First-principles data

According to HSEsol+SOC, La4CoAg2 (C2/m) (6 GPa) has an average volume per atom of 23.6 Å³/atom.
In experiments on CuSO4·3H2O (Cc), the volume is 8.85 Å³/atom (diffraction). According to r2SCAN meta-GGA, bonattite (CuSO4·3H2O) has an average volume per atom of 8.8 Å³/atom.
According to r2SCAN meta-GGA, La10Al4Ge11 (C2/m) has an average volume per atom of 24.7 Å³/atom.
At the r2SCAN meta-GGA level, Sr2ScSbO6 (P21/c) shows an average volume per atom of 13.0 Å³/atom.
According to r2SCAN meta-GGA, InHgBi2As2 (Pm) has an average volume per atom of 27.5 Å³/atom.
At the DFT (PBEsol) level, BST50 (P4/mmm) (biaxially strained by -0.8% in the (001) plane) shows an average volume per atom of 12.0 Å³/atom.
At the HSE06 hybrid DFT level, LiPbIrH6 (F-43m) shows an average volume per atom of 10.8 Å³/atom.
At the r2SCAN meta-GGA level, Cd4HgSSeTe3 (Cm) shows an average volume per atom of 31.8 Å³/atom.
According to PET-OMAD-S (machine-learned potential), CaZnAgIn (F-43m) has an average volume per atom of 20.2 Å³/atom.
At the r2SCAN+U level, ScMoO3 (R-3) shows an average volume per atom of 11.9 Å³/atom.
Measurements on C5H4N6O4 (Pca21) find a volume of 11.19 Å³/atom (173 K, diffraction). According to r2SCAN+rVV10, C5H4N6O4 (Pca21) has an average volume per atom of 10.6 Å³/atom.
According to vdW-DF-cx, NaGeSb (P63mc) has an average volume per atom of 28.3 Å³/atom.